Calculated properties

PBEsol run on InGaSb2 (space group P3m1), substitutional zinc impurity at the gallium site (ZnGa), site fraction 1/9 finished: lattice constant a = 4.445 Å, lattice constant c = 7.347 Å, mean distance from the doped site to its 4 nearest neighbours = 2.644 Å, change in volume per atom = -0.571 %
PBEsol run on Hf2Ge (space group I4/mcm), -1.2% biaxial strain in the (001) plane finished: lattice constant a = 6.477 Å, lattice constant c = 5.280 Å, density = 12.88 g/cm³, mean distance to the nearest neighbour = 2.734 Å, shortest distance from Ge to its first shell of neighbours = 2.640 Å, longest distance from Ge to its first shell of neighbours = 2.781 Å [measured: unstrained Hf2Ge (I4/mcm): a = 6.596, c = 5.291 Å (polycrystal, X-ray powder diffraction)]
PBEsol run on half-Heusler MgCuSn finished: lattice constant a = 6.156 Å, density = 5.881 g/cm³, mean distance to the nearest neighbour = 2.666 Å [measured: a = 6.262 Å (MgAgAs type)]
PBEsol run on NaInSe2 (space group R-3m) finished: lattice constant a = 3.969 Å, lattice constant c = 20.86 Å, density = 5.178 g/cm³, mean distance to the nearest neighbour = 2.821 Å, shortest distance from In to its first shell of neighbours = 2.761 Å, longest distance from In to its first shell of neighbours = 2.761 Å [measured: a = 3.972, c = 20.89 Å (powder, X-ray diffraction)]
PBEsol run on zinc-blende ZnTe, P = 2 GPa finished: lattice constant a = 5.996 Å, density = 5.946 g/cm³, mean distance to the nearest neighbour = 2.596 Å, shortest distance from Te to its first shell of neighbours = 2.596 Å, longest distance from Te to its first shell of neighbours = 2.596 Å, change in volume = -3.352 % [measured: ZnTe (F-43m) at ambient pressure: density 5.636 g/cm³ (300 K); ZnTe (zinc blende (ZnTe-I), F-43m) at ambient pressure: a = 6.106 Å (synchrotron powder XRD)]
PBEsol run on Ti2Mo2CN (space group I-4m2) finished: lattice constant a = 4.198 Å, lattice constant c = 8.425 Å, density = 7.017 g/cm³, mean distance to the nearest neighbour = 2.014 Å
PBEsol run on rhombohedral Al4C3 (space group R-3m) finished: lattice constant a = 3.339 Å, lattice constant c = 24.99 Å, density = 2.973 g/cm³, mean distance to the nearest neighbour = 1.966 Å, shortest distance from Al to its first shell of neighbours = 1.920 Å, longest distance from Al to its first shell of neighbours = 2.170 Å [measured: a = 3.33, c = 24.98 Å (D7_1 type), density 2.99 g/cm³ (theoretical density)]
r²SCAN run on Te (space group P3121) finished: lattice constant a = 4.577 Å, lattice constant c = 5.902 Å, density = 5.936 g/cm³, mean distance to the nearest neighbour = 2.826 Å, shortest distance between two atoms = 2.826 Å [measured: a = 4.456, c = 5.928 Å (293 K, selected value from a critical compilation), density 6.25 g/cm³ (hexagonal chains, 298 K)]